Computed values

Compound  Symmetry  Case  experiment  Functional  Remark  Result
MnSiO3 (manganese(II) metasilicate)  C2/c, no. 15  -  MnSiO3 (P-1): formation enthalpy = -1320.5 kJ/mol (298 K)  r2SCAN+U  -  ΔHf -2.71 eV per atom
NaBa4B10O18ClF2  P21/c, no. 14  -  -  DFT (r2SCAN)  -  Ba 5p orbital occupancy per atom 5.9; occupied Ba 5p band centre relative to the VBM -10.20 eV; B 2p orbital occupancy per atom 1.1; occupied B 2p band centre relative to the VBM -5.33 eV; O 2p orbital occupancy per atom 5.0; occupied O 2p band centre relative to the VBM -3.08 eV
Nb12IrAl3  Pmmm, no. 47  -  -  DFT (r2SCAN)  -  imaginary dielectric function ε2 (interband only) at 0.5 eV 134; imaginary dielectric function ε2 (interband only) at 0.75 eV 69; imaginary dielectric function ε2 (interband only) at 1 eV 54; imaginary dielectric function ε2 (interband only) at 1.25 eV 46; imaginary dielectric function ε2 (interband only) at 1.5 eV 39; imaginary dielectric function ε2 (interband only) at 2 eV 32
KGa(SO4)2 (potassium gallium sulfate)  C2/m, no. 12  -  -  DFT (r2SCAN)  -  computed minimum direct energy gap 5.62 eV
cubic zirconium(III) nitride  -  compare: structure  volume = 11.99 Å³/atom (diffraction), formation enthalpy = -365.5 kJ/mol (B1)  DFT-LDA  -  LDA equilibrium volume 11.58 Å3/atom; energy of formation ΔEf (DFT-LDA) -2.143 eV per atom
Cs3FeS3  Cmce, no. 64  -  -  r2SCAN+rVV10  has imaginary modes  min. phonon freq. (imag. as negative) -10 cm^-1; maximum phonon wavenumber 370 cm^-1; highest LO phonon frequency at Γ 370 cm^-1
Mg2AsN3  Cmc21  holes  -  r2SCAN + spin-orbit coupling  -  maximum PF/τ at 300 K 17 ×10¹⁰ W/(m K² s); maximum PF/τ at 600 K 48 ×10¹⁰ W/(m K² s); maximum PF/τ at 900 K 62 ×10¹⁰ W/(m K² s)
SrCa3Zr4N8  C2/m, no. 12  -  -  DFT (r2SCAN)  -  mass density 5.261 g/cm^3; average nearest-neighbour interatomic distance 2.312 Å; length of lattice vector a 11.65 Å; lattice parameter b 6.686 Å; unit-cell parameter c 6.775 Å; conventional unit cell angle β 125.0 degrees
Rh3VS4  P-43m, no. 215  -  -  DFT (r2SCAN)  -  Rh 4d PDOS at EF (states/eV/Rh atom) 0.49; V 3d PDOS at EF (states/eV/V atom) 0.41; S 3p PDOS at EF (states/eV/S atom) 0.15
Pt5ZnP  P4/mmm, no. 123  -  -  DFT (r2SCAN)  -  √⟨u²⟩ per Cartesian component for Pt at 298 K 0.074 Å; √⟨u²⟩ per Cartesian component for Zn at 298 K 0.093 Å; √⟨u²⟩ per Cartesian component for P at 298 K 0.070 Å
BaYb2I6  P-31m  -  -  r2SCAN+rVV10  -  energy above hull (E_hull) 58 meV/atom; cohesive energy 3.52 eV per atom; mass density 5.17 g/cm^3; heat of formation with spin-orbit effects included -1.758 eV per atom
MnGeO4  Cmmm, no. 65  -  -  hybrid DFT (HSE06)  -  computed minimum direct energy gap 2.68 eV; computed band-gap energy (incl. SOC) 2.35 eV; mass density 5.76 g/cm^3; E_hull (compound itself excluded from the hull) 1 meV/atom
V6GaSi  Pm-3, no. 200  -  -  DFT (r2SCAN)  -  d ln M/d ln V 1.27; bulk modulus B 193 GPa
C4H14N2O10Te2V2  P21/c, no. 14  -  -  r2SCAN+U+rVV10  -  effective electron mass in the c direction 6.7 m_0; b-axis electron effective mass 16 m_0
VMoRu2  P4/mmm, no. 123  -  -  DFT (r2SCAN)  -  R(450 nm) 63 %; R(550 nm) 64 %; R(633 nm) 65 %; R(650 nm) 66 %
YInSe2  R3m  -  -  r2SCAN+rVV10  -  G 20.7 GPa; tensile modulus 53.2 GPa; lateral contraction ratio ν 0.29; mass density 5.32 g/cm^3; bulk modulus B 41.2 GPa; universal elastic anisotropy index 0.18
NaLaCd2O4  I4/mmm, no. 139  -  -  DFT (r2SCAN)  -  Cd–O nearest-neighbor distance 2.40 Å; La–O nearest-neighbor distance 2.40 Å; Na–O nearest-neighbor distance 2.40 Å
Zr3GeCN  P-3m1, no. 164  -  -  DFT (r2SCAN)  -  elastic stiffness C11 305 GPa; elastic stiffness C12 96.1 GPa; elastic stiffness C13 136 GPa; elastic stiffness C33 288 GPa; elastic stiffness C44 119 GPa; elastic stiffness C14 4.0 GPa
Sr6As2PI3  C2/m, no. 12  -  -  hybrid DFT (HSE06)  -  computed bandgap energy 2.15 eV
monoclinic hafnium dioxide  -  Hf-site W complexed with interstitial O  -  DFT (r2SCAN)  W_Hf–O_i(-2) is lower with its parts further apart  (1-/2-) charge transition level above the VBM 3.72 eV
La2PtPd  -  (11-20)-oriented slab, t_film ≈ 8 Å, surface ∥ parent {110}_cubic, outermost La → Lu  -  HSEsol  -  computed bandgap energy 0.00 eV
(101) Rh2CrSn surface  I4/mmm, no. 139  outermost layer Cr, subsurface Rh and, on the other side, outermost layer Rh, subsurface Sn  -  DFT (r2SCAN)  -  averaged surface energy E_surf 2.04 J/m²; mean direction-averaged surface stress (tensile positive) 1.4 N/m
BaSbF5  Pbcm, no. 57  electrons in the conduction band  -  HSE06 + spin-orbit coupling  -  max. power factor/τ (Seebeck magnitude ≥ 100 μV/K, T = 300 K) 9.0 ×10¹⁰ W/(m K² s)
CaGa  Cmcm, no. 63  -  -  DFT (r2SCAN)  -  percent a-axis strain at 1% volumetric strain 0.68; percentage b-axis strain at 1% volumetric strain 0.19; percentage change in lattice constant c for a volume change of 1% 0.13